Calculated properties

| compound | symmetry | case | method | remark | result | expt. |
|---|---|---|---|---|---|---|
| Zr4Fe3Rh | Pmmm, no. 47 | - | r2SCAN | - | crystallographic density D_x 7.83 g/cc | - |
| SrPtSb | P-6m2 | - | r2SCAN | doubtful: two programs disagree under PBEsol | basal-plane resistivity due to electron-phonon scattering at 300 K 18.66 μΩ cm; phonon resistivity ρ_ph parallel to c at T = 300 K 106.1 μΩ cm; EPC constant λ 0.529 | - |
| Mn3O4 | Pbcm, no. 57 | at a temperature of 300 K | r2SCAN+U | - | upper cut-off frequency enclosing 50% of the integrated spectral thermal conductivity κ(ω) 80 cm-1; upper cut-off frequency enclosing 90% of the integrated spectral thermal conductivity κ(ω) 338 cm-1 | - |
| CoAlSi | P21/m | neutral Co vacancy, Co-rich | r2SCAN | - | ΔE_f 1.3 eV | - |
| Cr3Si-type Nb3Si | - | under biaxial strain of +1.2% in the (111) plane | r2SCAN | - | reflectivity at 589 nm 57.63 %; real refractive index (589 nm) 3.779; extinction coefficient at 589 nm 3.583; real refractive index (193 nm) 1.901; extinction coefficient at 193 nm 2.453 | - |
| HfTi5N4O6 | Cm, no. 8 | Zr replacing Ti (ZrTi) (site 2 of 5), 1 out of 15 | HSE06 | - | ΔE_sub -0.4 eV | - |
| RbKCaH4 | I4mm, no. 107 | - | PBEsol+D3(BJ) | - | θ_D from the mean sound velocity 328.0 K | - |
| Ca3LaSn12 | P4/mmm | - | r2SCAN | - | C11 81.4 GPa; C12 38.0 GPa; C13 36.9 GPa; C33 80.8 GPa; C44 31.5 GPa; C66 31.6 GPa | - |
| Zn3(AsO4)2 | P21/c | - | r2SCAN | - | first-order pressure coefficient of the electronic gap 24.3 meV/GPa; calculated band-gap deformation potential dE_g/d ln V -2.46 eV; calculated dE_g^dir/d ln V -2.89 eV; bulk modulus B 101 GPa | - |
| SnBiAs2 | R3m, no. 160 | - | r2SCAN+rVV10 | - | reflectivity at 450 nm 60 %; reflectivity at 550 nm 55 %; reflectivity at 633 nm 55 %; reflectivity at 650 nm 56 % | - |
| RbBa2CrCl8 | P-1, no. 2 | - | r2SCAN+U+rVV10 | - | hole mass m_h at 12° off the b-axis 3.9 m0; m*_h (15° off [10−1]) 20 m0; m*_h (23° off [1−11]) 39 m0 | - |
| MgS | P42/mnm | at 4 GPa | r2SCAN | - | atomic volume 22 Å3/atom | MgS (Fm-3m) at ambient pressure: volume = 17.61 Å³/atom (diffraction) |